compound  symmetry  system  measured  theory  remark  result
C26H28O2S4  P-1, #2  -  -  r2SCAN+rVV10 shifted to the HSE06 gap  -  computed onset–gap separation (E_onset − E_gap) 0.00 eV; linear absorption coefficient (direct transitions, 589 nm) 0.00 per μm; ideal PCE at 0.5 μm absorber thickness (direct transitions only) 24.1 %
Ge3Si13  P1  holes  -  HSE06+SOC  -  (PF/τ)_max (300 K, abs(S) ≥ 100 μV/K) 11 ×10¹⁰ W/(m K² s)
F6Fr2HgNa  Fm-3m, #225  -  -  r2SCAN meta-GGA  -  C_abs/V of a small sphere in water (400–700 nm) 14 μm²/μm³; C_abs/V of a small sphere in water (700–1350 nm) 1.5 μm²/μm³
Sr2HgO2Br2  C2/m  In substituting for Hg, 1 in 4  -  HSE06 hybrid DFT  doubtful: two programs disagree under PBEsol  energy of substitution 0.33 eV
Mg2IrTcO6  P21/c  -  -  r2SCAN meta-GGA  -  K_0 205 GPa
Sc2Si2O7 (scandium pyrosilicate)  P21/c, #14  -  -  r2SCAN meta-GGA  doubtful  hole effective mass (harmonic mean over directions) 2.037 mₑ
BaLa2N4Ti  Cmcm, #63  electrons as charge carriers  -  HSE06+SOC  -  Seebeck coefficient S at T = 600 K and doping concentration 1e+18 cm⁻³ -595 μV/K; Seebeck coefficient S at T = 600 K and doping concentration 1e+19 cm⁻³ -398 μV/K; Seebeck coefficient S at T = 600 K and doping concentration 1e+20 cm⁻³ -210 μV/K; Seebeck coefficient S at T = 600 K and doping concentration 1e+21 cm⁻³ -62 μV/K
NiPdSi2  Pmn21, #31  -  -  HSE06 hybrid DFT  -  computed bandgap 0.00 eV
C4NZr5  C2/m, #12  neutral vacancy on the zirconium sublattice (V_Zr) (site 1 of 3), pure-element reservoirs, 30-atom supercell  -  HSE06 hybrid DFT  doubtful: it includes the strain energy of another functional's geometry  E_form 10.35 eV
CrF2 (chromous fluoride)  P21/c, #14  -  ordered moment = 3.6 μB (for Cr, give or take 0.2, at 1.9 K, by neutron diffraction, on a powder)  SCAN  -  spin moment at the Cr site 3.07 μB
Np3O12Rb4Y  Im-3m, #229  -  -  r2SCAN meta-GGA  -  total spin moment (SOC included) 1.86 μB per formula unit
Rh5Sn  Cmmm, #65  -  -  r2SCAN meta-GGA  -  formation energy -0.16 eV/atom
Sc4SeS5  C2/m  (201) surface, ending in half a plane of Se over S  -  r2SCAN meta-GGA  -  E_surf 0.53 J m-2
Fr2Rb3KH6  Cm  -  -  MGGAC  -  hole effective mass (harmonic mean over directions) 0.940 mₑ
Ag5Sb3  Cmmm  -  -  r2SCAN meta-GGA  -  bare plasma frequency ω_pl 5.71 eV; square root of the mean-square Fermi velocity 9.05 ×10⁵ m/s; bulk resistivity × electron mean free path 14.4 ×10⁻¹⁶ Ω m²; lowest free-carrier plasma energy 4.99 eV; largest principal plasma frequency 6.32 eV; ρ_0λ along the best axis 11.6 ×10⁻¹⁶ Ω m²
Y2Ni2Si  Immm  -  -  PET-OMat-S (machine-learned potential)  -  minimum optical phonon frequency ω_min at the Γ point (imaginary modes negative) 126.3 cm-1
As3Bi2Ga3In2  R3m, #160  -  -  PET-MAD-S 1.6 (machine-learned potential)  -  minimum optical phonon frequency ω_min at the Γ point (imaginary modes negative) 27.12 cm-1
TiPdSb  Pnma  -  -  r2SCAN meta-GGA  -  saturation magnetization 0.21 T; Fermi-level spin polarization 88 %
C11H15CuCl2N2O2  P1, #1  under an applied pressure of 1 GPa  -  mBJ  -  computed bandgap 0.97 eV
LiNbO3-type zinc tin trioxide  -  -  -  a learned potential, harmonic, on a structure that the potential relaxed and DFT didn't  -  lowest Γ-point optical phonon frequency from a machine-learned potential (negative if imaginary) 122 cm-1; MLIP highest zone-center phonon frequency without the non-analytical correction 734 cm-1; lowest phonon frequency at cell-doubling wavevectors from a machine-learning potential (negative if imaginary) 92 cm-1; wavenumber of the largest imaginary mode from a machine-learned force field (written as negative, 0 if absent) 0 cm-1; MLIP maximum phonon frequency 764 cm-1; average vibrational frequency calculated with a machine-learned force field 360 cm-1
Ni3Pr7  P63mc, #186  -  -  r2SCAN meta-GGA  metallic, and in good metals electrons carry most of the heat  bulk-to-shear modulus ratio 4.47; compressional wave velocity 2.95 km s⁻¹; transverse sound velocity 1.23 km s⁻¹; Debye velocity 1.39 km s⁻¹; Debye characteristic temperature 136 K; minimum lattice contribution to the thermal conductivity 0.33 W m⁻¹ K⁻¹
CrIr3Mn3V  P-6m2, #187  +1% uniaxial strain parallel to [11-20]  -  HSE06 hybrid DFT  doubtful: the cell isn't fully relaxed  computed bandgap 0.00 eV
As2PbSb2SnZn2  P1, #1  -  -  DFT (PBEsol)  -  formation energy 0.02 eV/atom
AgCu2NbSe4  P-42m  Gd on Ag's site  -  HSE06 hybrid DFT  4f levels left out  E(2+/1+) - E_VBM 0.62 eV; E_CBM - E(2+/1+) 1.40 eV; E(1+/0) - E_VBM 1.24 eV; E_CBM - E(1+/0) 0.78 eV; E(0/1−) - E_VBM 1.96 eV; E_CBM - E(0/1−) 0.05 eV